Calculated properties

RuAl2 [Fddd], at 4 GPa by DFT (PBEsol) => lowest optical phonon at the zone centre (negative if imaginary) 139.1 cm⁻¹, mean linear thermal expansion coefficient at 300 K 7.219 10⁻⁶/K, mean Grüneisen parameter at 300 K 1.624, heat capacity at constant pressure at 300 K 64.29 J/(mol K), entropy at 298.15 K 63.12 J/(mol K) [experiment: RuAl2 (orthorhombic TiSi2 type, Fddd) at ambient pressure: heat capacity 62.01 J/(mol K) (ceramic, 300 K, laser flash)]
Sc2NiAs [Amm2], -3% biaxial strain in the (001) plane, other dimensions held by PBEsol+DMFT => electronic heat capacity coefficient γ 5.336 mJ/(mol K²)
SrVMoO6 (strontium vanadium molybdenum oxide) [P1] by r2SCAN+U => vibrational entropy (50 K) 16.2 J/(mol K), vibrational entropy (100 K) 52.2 J/(mol K), vibrational entropy (200 K) 123.3 J/(mol K), vibrational entropy (298 K) 184.5 J/(mol K), vibrational entropy (600 K) 317.7 J/(mol K), vibrational entropy (1000 K) 425.7 J/(mol K)
intermetallic YFe6In6 [Immm] by DFT (r2SCAN) => energy above hull 100 meV/atom, cohesive energy 3.64 eV/atom, states at Fermi level 0.59 per eV per atom, unenhanced Sommerfeld coefficient 17.9 mJ/(mol K²), density 8.09 g/cm³
strontium gallium tantalate (Sr2GaTaO6) [I4/m] by harmonic phonons in HSE06 (as a correction to r2SCAN's) => vibrational entropy at 298 K by HSE06 226 J/(mol K), harmonic heat capacity at 298 K by HSE06 200 J/(mol K), ratio of the lowest phonon gap's upper edge to its lower (1 if there is no gap) by HSE06 1.07, highest phonon at Γ without the LO shift by HSE06 864 cm⁻¹, most imaginary phonon (negative, or 0 if there is none) by HSE06 0 cm⁻¹, lowest optical phonon at Γ (negative if imaginary) by HSE06 2 cm⁻¹
Ti4CuAlN2 [P-6m2] by PBEsol+DMFT => electronic heat capacity coefficient γ 13.496 mJ/(mol K²)
Ba2BiTaO6 [R-3] by DFT (r2SCAN) => vibrational entropy (50 K) 45 J/(mol K), vibrational entropy (100 K) 114 J/(mol K), vibrational entropy (200 K) 225 J/(mol K), vibrational entropy (298 K) 306 J/(mol K), vibrational entropy (600 K) 466 J/(mol K), vibrational entropy (1000 K) 590 J/(mol K)
LaCo2Al2B (lanthanum cobalt aluminum boride) [P4/mmm] by PBEsol+DMFT => electronic heat capacity coefficient γ 33.696 mJ/(mol K²)
CsAuS3 (cesium gold sulfide) [C2/c] by r2SCAN+rVV10 => isochoric heat capacity (50 K) 56.5 J/(mol K), isochoric heat capacity (100 K) 81.5 J/(mol K), isochoric heat capacity (200 K) 105.5 J/(mol K), isochoric heat capacity (298 K) 114.5 J/(mol K), isochoric heat capacity (600 K) 122.0 J/(mol K), isochoric heat capacity (1000 K) 123.5 J/(mol K)
intermetallic Ta4Nb3Mo4 [C2/m] by DFT (r2SCAN) => energy above hull 58 meV/atom, cohesive energy 6.78 eV/atom, states at Fermi level 0.83 per eV per atom, unenhanced Sommerfeld coefficient 21.6 mJ/(mol K²), density 12.27 g/cm³, formation energy with spin-orbit coupling -0.092 eV/atom
intermetallic SrRuAl11 [C2/m] by DFT (r2SCAN) => energy above hull 44 meV/atom, cohesive energy 3.90 eV/atom, states at Fermi level 0.38 per eV per atom, unenhanced Sommerfeld coefficient 11.7 mJ/(mol K²), density 3.60 g/cm³
intermetallic Ti3Cu [Pm-3n] by DFT (PBEsol) => lowest optical phonon at the zone centre (negative if imaginary) 133.0 cm⁻¹, mean linear thermal expansion coefficient at 300 K 9.583 10⁻⁶/K, mean Grüneisen parameter at 300 K 1.444, heat capacity at constant pressure at 300 K 97.56 J/(mol K), entropy at 298.15 K 122.16 J/(mol K)
LiO [C2/m], element: O by r2SCAN, harmonic, at constant volume => harmonic heat capacity at 298 K by r2SCAN 2.32 k_B per atom [experiment: Li2O2 (P63/mmc): heat capacity 70.67 J/(mol K) (298 K)]
monoclinic lanthanum vanadite (LaVO3) by r2SCAN+U => vibrational entropy (50 K) 7.0 J/(mol K), vibrational entropy (100 K) 26.5 J/(mol K), vibrational entropy (200 K) 69.0 J/(mol K), vibrational entropy (298 K) 105.5 J/(mol K), vibrational entropy (600 K) 182.5 J/(mol K), vibrational entropy (1000 K) 244.0 J/(mol K)
Ni-substituted Au4Al (6 of 16 Au sites) by DFT (r2SCAN) (remark: it fails the test of stability) => volume change on forming from the elements -3.43 %, heat of formation -0.205 eV/atom, energy above competing phases 0.086 eV/atom
LaHBr2 [P6_3/mmc] by r2SCAN+rVV10 => isochoric heat capacity (50 K) 34.8 J/(mol K), isochoric heat capacity (100 K) 59.2 J/(mol K), isochoric heat capacity (200 K) 72.0 J/(mol K), isochoric heat capacity (298 K) 78.8 J/(mol K), isochoric heat capacity (600 K) 90.8 J/(mol K), isochoric heat capacity (1000 K) 96.0 J/(mol K)